{"compound": "HfPtAg₂", "space_group": "I4/mmm", "method": "MACE-MPA-0 (machine-learned potential)", "volume [A^3/atom]": 17.4}
{"compound": "Y₂Pt₃Zn", "space_group": "R3̄m", "method": "N12", "volume [A^3/atom]": 18.1}
{"compound": "MgAu₅Sn", "space_group": "P4/mmm", "method": "BLYP", "volume [A^3/atom]": 21.8}
{"compound": "Ti₂Ta₂Co", "space_group": "I4/mmm", "method": "r2SCAN meta-GGA", "volume [A^3/atom]": 16.0}
{"compound": "YZnSn₂", "space_group": "P4/nmm", "system": "+2.4% uniaxial strain along [100]", "method": "DFT (PBEsol)", "volume [A^3/atom]": 22.6}
{"compound": "FeNb₂S₆", "space_group": "Cm", "system": "-1.6% uniaxial strain along [010]", "method": "PET-OMat-S+D3(BJ) (machine-learned potential)", "volume [A^3/atom]": 17.2}
{"compound": "KCaBi", "space_group": "P4/nmm", "method": "MACE-MPA-0 (machine-learned potential)", "volume [A^3/atom]": 39.8}
{"compound": "TiAlSi", "space_group": "Cmcm", "method": "r2SCAN meta-GGA", "volume [A^3/atom]": 14.9}
{"compound": "Ba₈InGe₂", "space_group": "C2/m", "method": "r2SCAN meta-GGA", "volume [A^3/atom]": 44.4}
{"compound": "La2MgAg4Al3", "space_group": "P-4m2", "method": "r2SCAN meta-GGA", "volume [A^3/atom]": 22.0}
{"compound": "NiCo2MnTe6", "space_group": "R3", "method": "r2SCAN meta-GGA", "volume [A^3/atom]": 22.3}
{"compound": "Co₄(HPO₂Cl)(H₂PO₂)₃Cl₄·4H₂O", "space_group": "P1", "method": "r2SCAN+U+rVV10", "volume [A^3/atom]": 12.2}
{"compound": "MnPt2Zn", "space_group": "I4/mmm", "method": "r2SCAN meta-GGA", "volume [A^3/atom]": 14.4}
{"compound": "Ba₂OBrI", "space_group": "C2/m", "method": "r2SCAN+D4", "volume [A^3/atom]": 38.3}
{"compound": "tetragonal CaTiO₃", "space_group": "I4/mcm", "method": "PET-MAD-S 1.6 (machine-learned potential)", "volume [A^3/atom]": 11.2, "experiment": "volume 11.76 Å³/atom (298 K, diffraction)"}
{"compound": "CdIn₂SiO₆", "space_group": "R3", "method": "r2SCAN+D4", "volume [A^3/atom]": 11.4}
{"compound": "Nb₃Mo", "space_group": "P4/mmm", "method": "DFT (PBEsol)", "volume [A^3/atom]": 16.8}
{"compound": "ZrTiSe₄", "space_group": "P2/m", "method": "r2SCAN+D4", "volume [A^3/atom]": 24.2, "experiment": "volume 23.13 Å³/atom (diffraction)"}
{"compound": "inverse Heusler Mn₂CoAl", "method": "SevenNet-0 (machine-learned potential)", "volume [A^3/atom]": 11.8}
{"compound": "Ag₂InBSe₄", "space_group": "I4̄", "method": "r2SCAN meta-GGA", "volume [A^3/atom]": 23.5}
{"compound": "TbCo₂Ni₃", "space_group": "Cmmm", "method": "r2SCAN meta-GGA", "volume [A^3/atom]": 13.6}
{"compound": "Ti₃VCo₂", "space_group": "P4/mmm", "method": "r2SCAN meta-GGA", "volume [A^3/atom]": 14.0}
{"compound": "HoFe₂Al", "space_group": "R3̄m", "method": "r2SCAN meta-GGA", "volume [A^3/atom]": 16.2}
{"compound": "Rb₃Tl₃Cl₂Br₄", "space_group": "Cm", "method": "DFT (PBEsol)", "volume [A^3/atom]": 36.0}
{"compound": "SrSCl", "space_group": "C2/m", "method": "r2SCAN+U", "volume [A^3/atom]": 44.5}
{"compound": "Mn2FeAl", "space_group": "Pmma", "method": "r2SCAN meta-GGA", "volume [A^3/atom]": 13.3}
{"compound": "ZnMg₃SeS₃", "space_group": "Pmm2", "method": "r2SCAN meta-GGA", "volume [A^3/atom]": 22.7}
{"compound": "Ga₄GeAs₂Se", "space_group": "I4̄2m", "method": "DFT (PBEsol)", "volume [A^3/atom]": 23.1}
{"compound": "Ti₆ZnGa", "space_group": "Pm3̄", "system": "+4.5% biaxial strain in the (001) plane", "method": "DFT (PBEsol)", "volume [A^3/atom]": 16.6}
{"compound": "RbAg₂SbS₄", "space_group": "P3₂21", "method": "r2SCAN+rVV10", "volume [A^3/atom]": 26.2, "experiment": "volume 26.49 Å³/atom (diffraction)"}
{"compound": "BaAgRu₂O₈", "space_group": "C2/m", "method": "r2SCAN meta-GGA", "volume [A^3/atom]": 16.8}
{"compound": "BaGdFe2O5", "space_group": "Pmma", "method": "r2SCAN+U", "volume [A^3/atom]": 13.2, "experiment": "volume 13.10 Å³/atom (diffraction)"}